cubic AlSc3O in Pm-3m, under biaxial strain of -3% in the (111) plane
functional: PBEsol
calculated electronic band gap: 0.00 eV

alpha-Li2O
functional: r2SCAN
calculated electronic band gap: 5.75 eV
lab value: band gap 8.0 eV (single crystal)

orthorhombic BiMg2KCsSb in Aem2, lattice fixed to that of RbKMg2BiSb
functional: r2SCAN
calculated electronic band gap: 1.27 eV

trigonal Ti2Hf2O in P-3m1
functional: WC
calculated electronic band gap: 0.00 eV

Sb8Se3S9 in P-1
functional: HSE06
calculated electronic band gap: 1.68 eV

Ga4BiAs3 in P-43m
functional: LC-ωPBE
calculated electronic band gap: 4.67 eV

BeHgGe2P4 in I-4
functional: r2SCAN
calculated electronic band gap: 1.13 eV

rhombohedral MgBi2Te4 in R-3m
functional: HSE06+D3
calculated electronic band gap: 0.91 eV

joséite-B (Bi4Te2S)
functional: r²SCAN+D3(BJ)
calculated electronic band gap: 0.00 eV

IrZn2 in Cmcm
functional: r2SCAN
calculated electronic band gap: 0.00 eV
lab value: IrZn2 (phase not stated): band gap 0 eV (a metal, no gap)

MgCo3P8O24 in C2
functional: HSE06
calculated electronic band gap: 4.95 eV

chalcopyrite MgSiAs2
functional: DD-RSH-CAM with spin-orbit coupling
calculated electronic band gap: 1.89 eV
lab value: band gap 1.83 eV